First-principles data

* zinc-blende AlAs (F-43m), -3.6% uniaxial strain along [110]: PET-OMAD-S (machine-learned potential) mean κ_lat (T = 300 K) 62.97 W/m-K, isotopically pure lattice thermal conductivity κ_pure at 300 K, averaged over x, y and z 62.97 W/m-K [observed: unstrained AlAs (F-43m): thermal conductivity 0.91 W/(cm K)]
* trigonal BeZn₂S₂Se (P3m1, trigonal), +3% biaxial strain parallel to (0001): DFT-PBEsol (remark: doubtful) mean κ_lat (T = 300 K) 6.298 W/m-K, phonon thermal conductivity perpendicular to the c-axis at 300 K 6.562 W/m-K, c-axis lattice thermal conductivity at 300 K 5.771 W/m-K, isotopically pure lattice thermal conductivity κ_pure at 300 K, averaged over x, y and z 6.492 W/m-K
* cubic zinc selenide, uniaxial strain ∥ [001]: -2%: PET-OMat-S (machine-learned potential) mean κ_lat (T = 300 K) 15.84 W/m-K, phonon thermal conductivity perpendicular to the c-axis at 300 K 15.83 W/m-K, c-axis lattice thermal conductivity at 300 K 15.85 W/m-K, isotopically pure lattice thermal conductivity κ_pure at 300 K, averaged over x, y and z 16.66 W/m-K [observed: unstrained ZnSe (F-43m): thermal conductivity 18 W/(m K) (polycrystal, CVD); unstrained ZnSe (cubic, F-43m): thermal conductivity 18 W/(m K) (single crystal); unstrained ZnSe (sphalerite, F-43m): thermal conductivity 19 W/(m K)]
* BN (F-43m), +1.5% biaxial strain in the (001) plane: PET-OMat-S+D3(BJ) (machine-learned potential) mean κ_lat (T = 300 K) 703.1 W/m-K, phonon thermal conductivity perpendicular to the c-axis at 300 K 697.9 W/m-K, c-axis lattice thermal conductivity at 300 K 713.4 W/m-K, isotopically pure lattice thermal conductivity κ_pure at 300 K, averaged over x, y and z 1468 W/m-K [observed: unstrained BN (cubic, F-43m): thermal conductivity 6 W/(cm K) (300 K), thermal conductivity 740 W/(m K) (296 K)]
* tetragonal MgZn₂O₃ (I4/mmm, tetragonal): PET-OMat-S (machine-learned potential) mean κ_lat (T = 300 K) 8.452 W/m-K, phonon thermal conductivity perpendicular to the c-axis at 300 K 8.915 W/m-K, isotopically pure lattice thermal conductivity κ_pure at 300 K, averaged over x, y and z 8.539 W/m-K
* cubic carbon (Fd3̄m, cubic): DFT-PBEsol mean κ_lat (T = 300 K) 2339 W/m-K, isotopically pure lattice thermal conductivity κ_pure at 300 K, averaged over x, y and z 3229 W/m-K [observed: thermal conductivity 2000 W/(m K) (diamond, type I)]
* delafossite CuAlO2 (R-3m): PET-OMAD-S (machine-learned potential) mean κ_lat (T = 300 K) 49.21 W/m-K, phonon thermal conductivity perpendicular to the c-axis at 300 K 44.40 W/m-K, c-axis lattice thermal conductivity at 300 K 58.82 W/m-K, isotopically pure lattice thermal conductivity κ_pure at 300 K, averaged over x, y and z 49.84 W/m-K [observed: thermal conductivity 3.5 W/(m K) (delafossite, 298 K, bulk material), thermal conductivity 3.5 W/(m K) (delafossite, 298 K)]
* wurtzite silicon carbide, uniaxial strain ∥ [0001]: +1.2%: PET-MAD-S 1.6 (machine-learned potential) mean κ_lat (T = 300 K) 430.2 W/m-K, phonon thermal conductivity perpendicular to the c-axis at 300 K 448.7 W/m-K, c-axis lattice thermal conductivity at 300 K 393.1 W/m-K, isotopically pure lattice thermal conductivity κ_pure at 300 K, averaged over x, y and z 471.9 W/m-K [observed: unstrained SiC (6H, P63mc): thermal conductivity 273 W/(m K) (single crystal, along c, 300 K, semi-insulating); unstrained SiC (phase not stated): thermal conductivity 4.9 W/(cm K) (300 K); unstrained SiC (α, P63mc): thermal conductivity 490 W/(m K) (in the basal plane)]
* calcite-type magnesium carbonate, -1% biaxial strain parallel to (0001): PET-MAD-S 1.6+D3(BJ) (machine-learned potential) mean κ_lat (T = 300 K) 19.45 W/m-K, phonon thermal conductivity perpendicular to the c-axis at 300 K 19.18 W/m-K, c-axis lattice thermal conductivity at 300 K 19.98 W/m-K, isotopically pure lattice thermal conductivity κ_pure at 300 K, averaged over x, y and z 19.88 W/m-K [observed: unstrained MgCO3 (magnesite, R-3c): thermal conductivity 5.82 W/(m K) (298 K, natural), thermal conductivity 5.83 W/(m K) (polycrystal, 298 K), thermal conductivity 5.83 W/(m K)]
* tetragonal cadmium diarsenide (I4₁22, tetragonal), P = 0.5 GPa: PET-MAD-S 1.6 (machine-learned potential) mean κ_lat (T = 300 K) 3.153 W/m-K, phonon thermal conductivity perpendicular to the c-axis at 300 K 2.497 W/m-K, c-axis lattice thermal conductivity at 300 K 4.466 W/m-K, isotopically pure lattice thermal conductivity κ_pure at 300 K, averaged over x, y and z 3.173 W/m-K
* hexagonal diamond Si (P63/mmc), at 8 GPa: DFT-PBEsol (remark: doubtful) mean κ_lat (T = 300 K) 74.86 W/m-K, phonon thermal conductivity perpendicular to the c-axis at 300 K 79.17 W/m-K, c-axis lattice thermal conductivity at 300 K 66.23 W/m-K, isotopically pure lattice thermal conductivity κ_pure at 300 K, averaged over x, y and z 78.68 W/m-K [observed: Si (Fd-3m) at ambient pressure: thermal conductivity 1.57 W/(cm K), or 157 W/(m K) (rounded guide value); Si (diamond, Fd-3m) at ambient pressure: thermal conductivity 148 W/(m K), thermal conductivity 1.5 W/(cm K)]
* cristobalite-type BPO4 (I-4), at 4.5 GPa: PET-OMat-S (machine-learned potential) mean κ_lat (T = 300 K) 60.26 W/m-K, phonon thermal conductivity perpendicular to the c-axis at 300 K 62.03 W/m-K, c-axis lattice thermal conductivity at 300 K 56.70 W/m-K, isotopically pure lattice thermal conductivity κ_pure at 300 K, averaged over x, y and z 60.60 W/m-K
* cubic Al₃BAs₄ (P4̄3m, cubic): PET-OMAD-S (machine-learned potential) mean κ_lat (T = 300 K) 59.83 W/m-K, isotopically pure lattice thermal conductivity κ_pure at 300 K, averaged over x, y and z 59.98 W/m-K
* zinc-blende boron arsenide, P = 3 GPa: PET-OMat-S (machine-learned potential) mean κ_lat (T = 300 K) 1090 W/m-K, isotopically pure lattice thermal conductivity κ_pure at 300 K, averaged over x, y and z 1233 W/m-K [observed: BAs (zincblende, F-43m) at ambient pressure: thermal conductivity 11.4 W/(cm K)]
* zinc-blende beryllium telluride, +1.2% biaxial strain parallel to (110): PET-MAD-S 1.6 (machine-learned potential) mean κ_lat (T = 300 K) 64.94 W/m-K, isotopically pure lattice thermal conductivity κ_pure at 300 K, averaged over x, y and z 100.4 W/m-K
* cubic ZrPtGe (F4̄3m, cubic), P = 12 GPa: PET-OMAD-S (machine-learned potential) mean κ_lat (T = 300 K) 20.51 W/m-K, isotopically pure lattice thermal conductivity κ_pure at 300 K, averaged over x, y and z 21.31 W/m-K
* B1 barium selenide, P = 8 GPa: PET-OMAD-S (machine-learned potential) mean κ_lat (T = 300 K) 14.14 W/m-K, isotopically pure lattice thermal conductivity κ_pure at 300 K, averaged over x, y and z 14.42 W/m-K
* tetragonal Sc₂InN₃ (I4/mmm, tetragonal): PET-OMat-S (machine-learned potential) mean κ_lat (T = 300 K) 13.11 W/m-K, phonon thermal conductivity perpendicular to the c-axis at 300 K 14.93 W/m-K, isotopically pure lattice thermal conductivity κ_pure at 300 K, averaged over x, y and z 13.12 W/m-K
* β-cristobalite silica (I4̄2d, tetragonal): PET-MAD-S 1.6 (machine-learned potential) mean κ_lat (T = 300 K) 13.95 W/m-K, phonon thermal conductivity perpendicular to the c-axis at 300 K 14.71 W/m-K, c-axis lattice thermal conductivity at 300 K 12.43 W/m-K, isotopically pure lattice thermal conductivity κ_pure at 300 K, averaged over x, y and z 13.98 W/m-K [observed: SiO2 (P3121): thermal conductivity 10.4 W/(m K) (single crystal, along c, 300 K, TPRC recommended value from compiled measurements); SiO2 (amorphous, vitreous silica): thermal conductivity 1.4 W/(m K) (298 K); SiO2 (low quartz, P3121): thermal conductivity 6.5 W/(m K) (single crystal, in the basal plane, 298 K)]
* trigonal CaMg₂As₂ (P3̄m1, trigonal): DFT-PBEsol mean κ_lat (T = 300 K) 5.815 W/m-K, phonon thermal conductivity perpendicular to the c-axis at 300 K 6.071 W/m-K, c-axis lattice thermal conductivity at 300 K 5.302 W/m-K, isotopically pure lattice thermal conductivity κ_pure at 300 K, averaged over x, y and z 5.882 W/m-K
* perovskite potassium magnesium fluoride (Pm3̄m, cubic), +0.8% biaxial strain parallel to (001): PET-OMAD-S (machine-learned potential) mean κ_lat (T = 300 K) 5.267 W/m-K, phonon thermal conductivity perpendicular to the c-axis at 300 K 5.187 W/m-K, c-axis lattice thermal conductivity at 300 K 5.426 W/m-K, isotopically pure lattice thermal conductivity κ_pure at 300 K, averaged over x, y and z 5.312 W/m-K [observed: unstrained KMgF3 (Pm-3m): thermal conductivity 10 W/(m K) (295 K)]
* Al2BP3 (P3m1), -0.8% biaxial strain in the (0001) plane: PET-OMat-S (machine-learned potential) mean κ_lat (T = 300 K) 32.64 W/m-K, phonon thermal conductivity perpendicular to the c-axis at 300 K 32.10 W/m-K, c-axis lattice thermal conductivity at 300 K 33.73 W/m-K, isotopically pure lattice thermal conductivity κ_pure at 300 K, averaged over x, y and z 32.77 W/m-K
* magnesium aluminate spinel (Fd3̄m, cubic), P = 1.5 GPa: PET-OMAD-S (machine-learned potential) mean κ_lat (T = 300 K) 32.06 W/m-K, isotopically pure lattice thermal conductivity κ_pure at 300 K, averaged over x, y and z 32.49 W/m-K [observed: MgAl2O4 (spinel, Fd-3m) at ambient pressure: thermal conductivity 14.6 W/(m K) (300 K)]
* rhombohedral potassium lanthanum sulfide (R3̄m, rhombohedral), P = 3 GPa: PET-OMat-S (machine-learned potential) mean κ_lat (T = 300 K) 5.096 W/m-K, phonon thermal conductivity perpendicular to the c-axis at 300 K 5.976 W/m-K, c-axis lattice thermal conductivity at 300 K 3.335 W/m-K, isotopically pure lattice thermal conductivity κ_pure at 300 K, averaged over x, y and z 5.127 W/m-K
* rhombohedral YTlSe₂ (R3̄m, rhombohedral): PET-OMAD-S (machine-learned potential) mean κ_lat (T = 300 K) 1.239 W/m-K, phonon thermal conductivity perpendicular to the c-axis at 300 K 1.308 W/m-K, c-axis lattice thermal conductivity at 300 K 1.100 W/m-K, isotopically pure lattice thermal conductivity κ_pure at 300 K, averaged over x, y and z 1.243 W/m-K